formula & space group & method & result & measured \\
\hline
BaZnF4 & I41/a & r²SCAN & magnetization M 0.00 μB per atom & - \\
PbHCl & P4/nmm, no. 129 & GGA-PBEsol & stiffness matrix element C13 36.14 GPa; stiffness matrix element C33 51.54 GPa; stiffness matrix element C44 24.36 GPa; polycrystalline Poisson's ratio ν (Hill average) 0.298; longitudinal sound speed in the polycrystalline material 3.258 km s⁻¹; speed of sound (shear waves, polycrystal) 1.746 km s⁻¹ & - \\
bismuth manganite & R3m, no. 160 & r²SCAN+U+rVV10 & density 8.23 g/cm^3; E$_{hull}$ (compound itself excluded from the hull) 36 meV per atom; Fermi-level density of states 0.12 per eV per atom & BiMnO3 (perovskite): density = 8.43 g/cm³ (from unit-cell volume) \\
Rb2Sn2O3 & R-3m & r²SCAN & V/N 23.3 A^3/atom & volume = 23.07 Å³/atom (diffraction) \\